formula, space group, method, result, measured
Ga2AgCa3, "Cmmm, #65", DFT (r2SCAN), shear modulus 22.9 GPa; Young's modulus E 58.1 GPa; Poisson ratio (ν) 0.27; calculated density 4.15 g/cm3; bulk modulus under hydrostatic loading 41.8 GPa; universal anisotropy factor AU 1.9, -
HoCr4Al8, I4/mmm, DFT (r2SCAN), shear modulus 87 GPa; Young's modulus E 201 GPa, -
B20 cobalt monosilicide, -, DFT (r2SCAN), shear modulus 132 GPa; Young's modulus E 337 GPa; Poisson ratio (ν) 0.27; calculated density 6.86 g/cm3; bulk modulus under hydrostatic loading 247 GPa; universal anisotropy factor AU 0.00, "density 6.65 g/cm³ (cubic), bulk modulus 207 GPa"
Sr3Ga2As4, C2/c, r2SCAN+rVV10, shear modulus 29 GPa; Young's modulus E 73 GPa, -
Zn2AgCa, "Cmcm, #63", DFT (r2SCAN), shear modulus 20.8 GPa; Young's modulus E 55.9 GPa; Poisson ratio (ν) 0.35; calculated density 5.87 g/cm3; bulk modulus under hydrostatic loading 60.4 GPa; universal anisotropy factor AU 0.43, -
PtFe2, "C2/m, #12", DFT (r2SCAN), shear modulus 33.0 GPa; Young's modulus E 93.8 GPa; Poisson ratio (ν) 0.42; calculated density 12.7 g/cm3; bulk modulus under hydrostatic loading 196 GPa; universal anisotropy factor AU 6.1, -
Cu5Gd, "P6/mmm, #191", DFT (r2SCAN), shear modulus 45.1 GPa; Young's modulus E 120 GPa; Poisson ratio (ν) 0.33; calculated density 8.95 g/cm3; bulk modulus under hydrostatic loading 121 GPa; universal anisotropy factor AU 0.04, -
AlB2-type vanadium diboride, -, r2SCAN+rVV10, shear modulus 259 GPa; Young's modulus E 604 GPa, Young's modulus 510 GPa
Os3MgB4, "Cmcm, #63", DFT (r2SCAN), shear modulus 165 GPa; Young's modulus E 417 GPa; Poisson ratio (ν) 0.26; calculated density 12.6 g/cm3; bulk modulus under hydrostatic loading 290 GPa; universal anisotropy factor AU 0.23, -
ScNiAl2, Cmcm, DFT (r2SCAN), shear modulus 73 GPa; Young's modulus E 180 GPa, -
NiAs-type chromium monotelluride, "P63/mmc, #194", DFT (r2SCAN), shear modulus 20.1 GPa; Young's modulus E 54.7 GPa; Poisson ratio (ν) 0.36; calculated density 6.28 g/cm3; bulk modulus under hydrostatic loading 65.4 GPa; universal anisotropy factor AU 0.26, bulk modulus 45.2 GPa
Pd3PtIn4, R3, DFT (r2SCAN), shear modulus 37.8 GPa; Young's modulus E 104 GPa; Poisson ratio (ν) 0.37; calculated density 11.3 g/cm3; bulk modulus under hydrostatic loading 132 GPa; universal anisotropy factor AU 0.10, -
Mn6ZrSi6, "P6/mmm, #191", DFT (r2SCAN), shear modulus 132 GPa; Young's modulus E 315 GPa; Poisson ratio (ν) 0.20; calculated density 5.80 g/cm3; bulk modulus under hydrostatic loading 173 GPa; universal anisotropy factor AU 0.11, -
C7H12O2, "P21, #4", r2SCAN+rVV10, shear modulus 5.9 GPa; Young's modulus E 15.2 GPa; Poisson ratio (ν) 0.28; calculated density 1.26 g/cm3; bulk modulus under hydrostatic loading 11.4 GPa; universal anisotropy factor AU 0.83, -
CoGeTeO6, "P42nm, #102", r2SCAN+U, shear modulus 108 GPa; Young's modulus E 275 GPa, -
ZnRh2Sc, "P4/mmm, #123", DFT (r2SCAN), shear modulus 68.3 GPa; Young's modulus E 181 GPa; Poisson ratio (ν) 0.32; calculated density 8.93 g/cm3; bulk modulus under hydrostatic loading 169 GPa; universal anisotropy factor AU 0.22, -